Simulation summary

DFT-r2SCAN predicts that Li3 Nd1 Se3 (space group R-3) has a hole mass (in the ab plane) of 1.8 m_e and a hole mass (along c) of 0.42 m_e. DFT-r2SCAN predicts that Au1 Ga5 La1 (space group P4/mmm) has a nearest neighbours (Au–Ga) of 2.67 Å, a nearest neighbours (Ga–Ga) of 2.84 Å and a nearest neighbours (La–Ga) of 3.09 Å. HSE06+D3 gives β-InSe (space group P63/mmc) (+1% uniaxial strain along [11-20], other dimensions held) a calculated smallest direct gap of 1.191 eV. When unstrained InSe (P63/mmc) is measured, the band gap is 1.28 eV. DFT-r2SCAN predicts that the (2-1-12) facet of N1 Zr6 (space group P-31m) has a surface energy of 1.9 J/m2. r2SCAN+U+rVV10 predicts that Cl1 Co2 F3 (space group C2/m) has a net magnetic moment of 0.0 μB/atom. r2SCAN+rVV10 gives Hf1 K2 Mg1 Se4 (space group P2/m) a formation energy of -1.6 eV/atom. DFT-r2SCAN predicts that Ir1 O7 Sc3 (space group C222<sub>1</sub>) has a volume of 11 Å³/atom. r2SCAN+rVV10 with HSE06 band edges gives orthorhombic CsPbBr<sub>3</sub>(010) covered by L-Mg<sub>2</sub>NF(001) a valence offset (film less substrate) of 0.215 eV and a conduction offset (film less substrate) of 2.22 eV. DFT-r2SCAN predicts that the 119Sn Mössbauer spectrum of Au2 Sc1 Sn1 (space group Fm-3m) has an isomer shift against CaSnO3 or SnO2 (Sn) of 1.95 mm/s and a quadrupole splitting (Sn) of 0.00 mm/s. DFT-HSE06 gives hafnium monosilicide (space group Fm-3m) (remark: doubtful: it includes the strain energy of another functional's geometry) a formation energy of -0.6 eV/atom. In experiments on HfSi (Pnma), the formation enthalpy is -34 kcal/mol (298 K, listed as formation energy). DFT-r2SCAN predicts that RaSiN2 (space group Cmce) has a volume of 16 Å³/atom. r2SCAN+rVV10 predicts that Co2 La6 Ni1 (space group P-31m) has a shear modulus of 7.3 GPa, a Young's modulus of 19.7 GPa, a Poisson ratio of 0.35, a density of 6.07 g/cm³, a hydrostatic bulk modulus of 20.6 GPa and a universal anisotropy index of 2.5. r2SCAN+rVV10 predicts that C<sub>14</sub>H<sub>15</sub>N<sub>5</sub>O<sub>4</sub> (space group P-1) has an energy above hull of 326 meV/atom, a cohesive energy of 4.83 eV/atom and a density of 1.50 g/cm³. r2SCAN+rVV10 predicts that caesium hexachloroniobate(V) (space group C2/c) has an energy above hull of 0.0 meV/atom, a cohesive energy of 3.79 eV/atom and a density of 3.24 g/cm³. DFT-r2SCAN predicts that ordered Ba<sub>0.5</sub>Sr<sub>0.5</sub>Sn (space group Cmcm) has a mean Bader basin volume (Ba) of 31.0 Å³, a mean Bader basin volume (Sr) of 23.8 Å³ and a mean Bader basin volume (Sn) of 46.6 Å³. DFT-r2SCAN predicts that Au3 Ca2 Y1 (space group Cmmm) has a states at the Fermi level per eV per atom of its element (Ca 3d) of 0.45, a states at the Fermi level per eV per atom of its element (Y 4d) of 0.92 and a states at the Fermi level per eV per atom of its element (Au 5d) of 0.063.